formula & method & unit-cell volume [Å³] \\
\hline
CsGaBP2HO9 (P21/c, Z = 4, 295 K, diffraction) & experiment & 750 \\
CaNi3 (trigonal, hexagonal setting, R-3m, hexagonal axes, 36 atoms per cell, powder, X-ray diffraction) & experiment & 540 \\